DFT results

## Ca(H$_{2}$PO$_{2}$)$_{2}$ in C2/c
r2SCAN meta-GGA results
enthalpy of formation: -1.6 eV/atom
experimental value: formation enthalpy -1.6514 eV/atom (single crystal, 298 K)

## HfTaMo in Imma
DFT (PBEsol) results
enthalpy of formation: -0.1 eV/atom

## Cu2SiP2 in I-42d
r2SCAN meta-GGA results
enthalpy of formation: -0.1 eV/atom

## perovskite HgMnO$_{3}$
r2SCAN+U results
enthalpy of formation: -1.2 eV/atom

## PaON in F$\bar{4}$3m
r2SCAN meta-GGA results
enthalpy of formation: -3.0 eV/atom

## Lu3BO6 in P-62m
PBE0 results
enthalpy of formation: -3.4 eV/atom

## Rb$_{4}$ZnSb$_{2}$ in R$\bar{3}$m
r2SCAN+rVV10 results
enthalpy of formation: -0.5 eV/atom

## kyawthuite (BiSbO$_{4}$)
r2SCANh results
enthalpy of formation: -1.5 eV/atom

## KSrVO$_{4}$ in Pnma
r2SCAN meta-GGA results
enthalpy of formation: -2.9 eV/atom

## MnP-type PtGe in Pnma
DFT (PBE) results
enthalpy of formation: -0.5 eV/atom
experimental value: formation enthalpy -91 kJ/mol, or -0.47 eV per atom (by direct synthesis calorimetry)

## La3Ni2O6 in I4/mmm
r2SCAN meta-GGA results
enthalpy of formation: -2.8 eV/atom

## TiTaMo2 in C2/m
r2SCAN+SOC results
remark: doubtful: it includes the strain energy of another functional's geometry
enthalpy of formation: -0.1 eV/atom

## Ag$_{3}$SeBr in P2$_{1}$/m
r2SCAN+rVV10 results
enthalpy of formation: -0.2 eV/atom

## LaCo$_{4}$B$_{4}$ in P4$_{2}$/n
r2SCAN meta-GGA results
enthalpy of formation: -0.4 eV/atom

## LaHf$_{4}$Zn$_{8}$ in P4/mmm
r2SCAN meta-GGA results
enthalpy of formation: -0.3 eV/atom

## InLi$_{3}$O$_{2}$ in R$\bar{3}$m
DFT (PBE) results
enthalpy of formation: -1.2 eV/atom

## TiV$_{2}$B$_{6}$ in R$\bar{3}$m
DFT-LDA results
enthalpy of formation: -0.9 eV/atom

## TiMo$_{3}$ in Cmmm
PET-MAD-S 1.6 (machine-learned potential) results
enthalpy of formation: -0.1 eV/atom

## CaCdS2 in F-43m
r2SCAN meta-GGA results
enthalpy of formation: -1.4 eV/atom

## Ru$_{4}$CuAl$_{5}$ in P$\bar{6}$m2
DFT (PBEsol) results
enthalpy of formation: -0.4 eV/atom

## Cd(OH)2 in P-3m1
r2SCAN+rVV10 results
enthalpy of formation: -1.2 eV/atom
experimental value: formation enthalpy -560.7 kJ/mol, or -1.162 eV/atom (298.15 K, precipitated)

## CaLa$_{2}$O$_{3}$Te in C2/m
r2SCAN meta-GGA results
enthalpy of formation: -3.2 eV/atom

## KFe$_{3}$VO$_{7}$ in P3
r2SCAN meta-GGA results
enthalpy of formation: -2.0 eV/atom

## BiAl(BO3)2 in R-3
HSE06 hybrid DFT results
enthalpy of formation: -2.3 eV/atom